First-principles data

When GaP (F-43m) is measured, the electron mass is 0.25 m_e (n-type, cyclotron mass, B along [100], pulsed-field cyclotron resonance). When zinc-blende GaP [F-43m] (+1% biaxial strain in the (001) plane, other dimensions held) is calculated with DFT (r2SCAN), the mean electron effective mass is 0.33 electron masses. We ran a hybrid's calculation of manganese's light (HSE06 ΔSCF on r²SCAN+U's structure, scaled to measurement) on Ba2CaTeO6 [Fm-3m] and found that its energy of Mn²⁺'s emission is 2.35 eV. In experiments on RbCON4H (P-1), the volume is 14.21 Å³/atom (298 K, diffraction). When RbCON<sub>4</sub>H [P-1, No. 2] is calculated with DFT (r2SCAN), the volume is 14.0 Å³ per atom. We ran DFT (r2SCAN) on RuSiY [P4/nmm, No. 129] and found that its density is 6.30 g/cm³, its energy above competing phases is -28 meV/atom, its cohesive energy is 5.91 eV/atom and its states at Fermi level is 0.60 per eV per atom. As measured, unstrained ZnF2 (P42/mnm) has a band gap of 7.0 eV. We ran mBJ on rutile ZnF2 [P42/mnm] (+1% biaxial strain in the (001) plane) and found that its theoretical smallest direct gap is 6.621 eV. When rhombohedral Al<sub>4</sub>C<sub>3</sub> ((0001)-plane biaxial strain: -1.6%) is calculated with PET-OMat-S (machine-learned potential), the energy relative to the unstrained cell is 8.135 meV/atom and the mean in-plane stress, positive in tension is -7.208 GPa. We ran PBE+D3(BJ) on a 2D slab of FeNbSe<sub>4</sub> [Cm, No. 8] (1L nanosheet) and found that its cleavage energy is 0.51 J/m². Experimentally, NW (P-6m2) has a volume of 10.23 Å³/atom (diffraction). We ran SevenNet-0 (machine-learned potential) on hexagonal NW [P-6m2, No. 187] and found that its volume is 10.4 Å³ per atom.